DFT results

Crystal; Symmetry; System; Theory; Volume [Å³ per atom]; measured
PdCaSb; P-6m2; -; r2SCAN meta-GGA; 23.4; -
SnAg2SrO4; Pbcm; -; r2SCAN meta-GGA; 16.5; -
Ti3Ta; I4/mmm; -; EAM (force field); 17.7; -
Li4OBr2; I4/mmm; uniaxial strain ε = +0.75% along [110]; PET-MAD-S 1.6 (machine-learned potential); 15.1; -
PdCoTi2La; I4mm; -; DFT-LDA; 18.0; -
AlSnGaNi2; P21/m; -; r2SCAN meta-GGA; 14.9; -
VNaFr2Cl6; Fm-3m; -; r²SCAN+U+rVV10; 27.7; -
AuAgP4; Cmmm; -; r2SCAN meta-GGA; 19.6; -
BaHBrCl; Pm; (001) biaxial strain, ε = -1%; DFT (PBEsol); 25.6; -
L21 TiFe2Si; -; -; DFT (PBEsol); 11.1; -
CuTiHf; P4/nmm; (110) biaxial strain, ε = +1.5%; r2SCAN meta-GGA; 17.1; -
Zr5HfC6; C2/m; (100) biaxial strain, ε = +0.75%; DFT (PBEsol); 12.7; -
ScGeNO2; I212121; -; DFT (PBEsol); 10.2; -
lead hafnium oxide (PbHfO3); I4/m; -; r2SCAN meta-GGA; 17.0; PbHfO3 (Pbam): volume = 13.97 Å³/atom (diffraction)
Pd8Zn2In; Immm; -; r2SCAN meta-GGA; 15.5; -
GaMnMo2; Fm-3m; -; DFT (PBEsol); 13.9; -
TiGaF6; P-1; -; r²SCAN+U; 12.5; -
Mn4NbTa; F-43m; -; r2SCAN meta-GGA; 14.0; -
TiSr2O3F2; P4/nmm; -; r2SCAN meta-GGA; 14.0; -
Al4MgS7; Pmn21; -; r2SCAN meta-GGA; 23.8; -
MgCu2SiOTe3; Cm; -; HSE06 hybrid DFT; 22.8; -
RbFrTeF6; P3; -; r2SCAN meta-GGA; 19.2; -
Ca5Au2Bi; I4/mcm; -; r2SCAN meta-GGA; 29.5; -
Ag2OF; Cmcm; -; r2SCAN meta-GGA; 14.3; -
HfSc2Te4; Cmmm; (001) biaxial strain, ε = +2%; r2SCAN meta-GGA; 28.9; -
Ca2RhZn3; R-3m; -; r2SCAN meta-GGA; 18.6; -
Ga5Ni3Ba2; Ibam; -; r2SCAN meta-GGA; 20.3; -
Al3InP2Sb2; Cm; (001) biaxial strain, ε = -1%; HSE06 hybrid DFT; 25.4; -
Sm2YIn3Te6; C2/m; -; r²SCAN+rVV10; 33.8; -
Li3UNp2S6; C2/m; -; r2SCAN meta-GGA; 21.7; -
TaNaI6; C2/m; (010) biaxial strain, ε = -2%; HSE06+D3; 39.5; -
AlTiNbO6; Pc; -; r2SCAN meta-GGA; 10.4; -